Simulation summary

formula  space group  system  lab value  theory  result
CaGeO3  Imma  -  CaGeO3 (perovskite, Pnma): density = 5.17 g/cm³  HSE06  calculated least direct gap 3.67 eV; density 5.17 g/cm³; energy above competing phases 103 meV/atom
TlCu2NbS4  P2  -  -  HSE06  calculated least direct gap 2.84 eV; calculated band gap with spin-orbit coupling 2.43 eV
Ba2LaSc2NbO9  P321  without spin polarization  -  r2SCAN  calculated least direct gap 3.47 eV
Ge2ON2  Cmc2_1  -  -  HSE06  calculated least direct gap 4.56 eV
TiIrP  F-43m  -  -  HSE06  calculated least direct gap 2.22 eV
Sb2S3  P2_1/m  -  Sb2S3 (Pnma): smallest direct gap = 1.72 eV (single crystal, direct, optical absorption); Sb2S3 (orthorhombic): band gap = 1.7 eV (0 K, approximate)  HSE06  calculated least direct gap 1.87 eV; calculated band gap with spin-orbit coupling 1.73 eV
Ba3Ti3O6(BO3)2  P31m  -  -  HSE06  calculated least direct gap 4.58 eV
RbMgBi  P4/nmm  -  -  HSE06  calculated least direct gap 1.01 eV
cubic RbCdF3  -  -  density = 4.971 g/cm³ (perovskite (cubic), 298 K, X-ray)  HSE06  calculated least direct gap 6.86 eV; density 4.82 g/cm³; energy above competing phases -15 meV/atom
NaAlSiO4  I-4  -  -  r2SCAN  calculated least direct gap 5.66 eV
Ba2NbN3  C2/c  -  -  r2SCAN  calculated least direct gap 2.33 eV
Mg(SCN)2  C2/m  -  -  HSE06  calculated least direct gap 5.59 eV
Tl2Ag2SnS4  Ibam  -  -  HSE06  calculated least direct gap 2.45 eV
I2O5  Cmc21  -  -  r2SCAN+D4  calculated least direct gap 2.86 eV
Na2CuSbCl6  R3  -  -  HSE06  calculated least direct gap 3.68 eV
Ruddlesden–Popper Sr3Zr2O7  Cmc2_1  -  -  HSE06  calculated least direct gap 5.37 eV
As2Cl4  P-1  -  -  r2SCAN+D4  calculated least direct gap 2.51 eV
monoclinic Cu2SiS3  Cc  -  band gap = 2.56 eV (powder)  HSE06  calculated least direct gap 2.51 eV
cubic Rb2SiF6  -  -  density = 3.332 g/cm³ (293 K)  HSE06  calculated least direct gap 9.29 eV; density 3.32 g/cm³; energy above competing phases -84 meV/atom
Y2Ti2O5Se2  I4/mmm  -  -  HSE06  calculated least direct gap 1.30 eV
Tl2PbZrS4  C2/c  -  -  HSE06  calculated least direct gap 2.28 eV
alpha-Cd3TeO6  -  -  -  HSE06  calculated least direct gap 2.44 eV; density 7.41 g/cm³; energy above competing phases 27 meV/atom
Mg2NiIrO6  R3  -  -  r2SCAN+U  calculated least direct gap 0.62 eV
NaTl2GaF6  Fm-3m  -  -  HSE06  calculated least direct gap 5.69 eV; density 6.61 g/cm³; energy above competing phases -20 meV/atom
CsLiSO4  Pna2_1  -  -  r2SCAN0  calculated least direct gap 8.42 eV; density 3.50 g/cm³; energy above competing phases -19 meV/atom
K3Be2F7  P2_1/c  -  -  HSE06  calculated least direct gap 9.03 eV
NaScS2  R-3m  -  -  HSE06  calculated least direct gap 3.68 eV
Cs2FeO4  Pnma  -  -  r2SCAN+U  calculated least direct gap 2.28 eV
CsCaAcTe3  Cmcm  -  -  HSE06  calculated least direct gap 2.89 eV
Cs2SrMgBi2  P21/m  -  -  HSE06  calculated least direct gap 1.31 eV
Na2CuAuH6  I4/mmm  -  -  HSE06  calculated least direct gap 0.40 eV
Li2AgCuTe4  Pnma  without spin polarization  -  r2SCAN+rVV10  calculated least direct gap 0.67 eV